Within DFT-r2SCAN, Ba in Im-3m (+3% biaxial strain in the (001) plane, other dimensions held) is found to have an ab-plane electron-phonon resistivity at 300 K of 26.00 micro-ohm cm, a ρph(300 K) along c of 27.03 micro-ohm cm, an electron-phonon interaction constant lambda of 0.208 and an electron mean free path λ (300 K) of 15.25 nm. When unstrained Ba (Im-3m) is measured, the resistivity is 33.2 μΩ cm (polycrystal, 293 K, handbook value). When unstrained Ba (bcc, Im-3m) is measured, the resistivity is 35.7 μΩ cm (293 K).
Within r2SCAN+rVV10 with HSE06 band edges, a Sn vacancy in ordered SnTe0.5S1.5 in No. 12 (most favourable growth environment for this defect, position 4i, (x, y, z) = (0.25, 0, 0.5)) is found to have a defect formation energy with EF halfway between the VBM and CBM of 1.55 eV.
Within r2SCAN+U, VTaZrO6 in No. 102 (evaluated at temperature T = 600 K) is found to have a lattice thermal conductivity κL in the a direction of 3.9 W/(m·K), a lattice thermal conductivity along the b axis of 3.9 W/(m·K) and a κph ∥ c of 3.5 W/(m·K).
tetragonal garnet CaGeO3 was studied in DFT-r2SCAN, where its enthalpy of formation equals -2.54 eV per atom. In the lab, CaGeO3 (triclinic, P-1) shows a formation enthalpy of -1285.3 kJ/mol (298 K).
InAgSTe in No. 24 was studied in DFT-r2SCAN, where its lowest q = 0 optical phonon frequency ν_opt (minus sign if imaginary) equals 17.25 cm⁻¹, its lattice thermal conductivity (κxx + κyy + κzz)/3 at 300 K equals 0.755 W/(m·K) and its average lattice thermal conductivity of the isotopically pure crystal at 300 K equals 0.756 W/(m·K).
Within r2SCAN+U, NiBiLi4O6 in No. 5 is found to have a mean atomic volume of 9.5 Å³ per atom.
IrW2V5 in No. 139 was studied in DFT-r2SCAN, where its C_abs/V of a small sphere in water (400–700 nm) equals 10 μm²/μm³ and its C_abs/V of a small sphere in water (700–1350 nm) equals 3.4 μm²/μm³.
Within DFT-r2SCAN, MoPaBi2O8 in No. 65 is found to have an effective hole mass parallel to b of 0.82 m₀, a mh* along c of 2.2 m₀ and a hole effective mass along a of 15 m₀.
AuPd2Ba4 in No. 122 was studied in DFT-r2SCAN, where its elastic tensor component C11 equals 48.8 GPa, its elastic tensor component C12 equals 14.2 GPa, its elastic tensor component C13 equals 15.1 GPa, its elastic tensor component C33 equals 49.0 GPa, its elastic tensor component C44 equals 7.7 GPa and its elastic tensor component C66 equals 6.6 GPa.
Within DFT-r2SCAN, Ca2Mg5Zn4 in Immm is found to have an enthalpy of formation of -0.12 eV per atom.
Cs3Cu3P2 in R-3m was studied in r2SCAN+rVV10, where its electric field gradient Vzz at Cu equals -10.9 ×10²¹ V/m², its ηQ(Cu) equals 0.09, its Cu quadrupolar coupling constant CQ (absolute value) equals 57.9 MHz, its max. NQR freq. (Cu) equals 29.0 MHz, its electric field gradient Vzz at P equals -0.021 ×10²¹ V/m² and its ηQ(P) equals 0.00.
Within DFT (LDA), AlB2N2P in No. 119 is found to have a calculated energy band gap of 1.06 eV.